DFT results

[r2SCAN+rVV10] amorphous Al55Sc35Si10 oxide (remark: a learned potential made the glass): electronic dielectric constant = 3.19, static dielectric constant = 11.0
[DFT (r2SCAN)] amorphous Ho0.9Ti0.1O1.55 on Ge (remark: a learned potential made the glass; this method failed its lab check): insulator density = 8.104 g/cm³, insulator's optical permittivity = 3.922
[DD-RSH-CAM] gallium(III) arsenide, Sn-for-As substitution (Sn_As): transition level above valence band (+1/0) = 0.17 eV, transition level below conduction band (+1/0) = 1.36 eV, transition level above valence band (0/-1) = 0.55 eV, transition level below conduction band (0/-1) = 0.98 eV; vs observed: GaAs (F-43m): defect level below the conduction band = 0.006 eV (for Sn, simple donor), defect level below the conduction band = 0.0058 eV (for Sn, donor), defect level above the valence band = 0.17 eV (for Sn, acceptor, As site), defect level above the valence band = 171 meV (for Sn, acceptor on As site)
[r2SCAN+U] orthorhombic In₂VF₄ in #55: plasma frequency = 0.38 eV, rms Fermi velocity = 2.34 ×10⁵ m/s, resistivity times mean free path = 887 ×10⁻¹⁶ Ω m², lowest plasma frequency = 0.16 eV, highest plasma frequency = 0.62 eV, resistivity times mean free path along best axis = 360 ×10⁻¹⁶ Ω m²
[DFT (r2SCAN)] wurtzite HgSe in P63mc, (10-10) surface: surface energy = 0.2 J/m²
[DFT (r2SCAN)] orthorhombic Ti₄MnPt₅ in #47: field gradient Vzz (Mn) = -1.49 ×10²¹ V/m², field gradient's asymmetry (Mn) = 0.45, quadrupole coupling size (Mn) = 11.9 MHz, highest NQR line (Mn) = 3.44 MHz
[PBE0] monoclinic GeP in C2/m (remark: it relaxed far from the starting structure): theoretical band gap = 2.5 eV; vs observed: band gap = 0.9 eV
[DFT (LDA)] In3AlAs4 in Cm, Ti substituting for Al (site 2 of 2), 1 in 6 (remark: doubtful: the moment doesn't fit the electron count, so bands are partly filled on this k-mesh): net spin moment of the cell = 0.778 μB, largest spin moment on one atom = 0.860 μB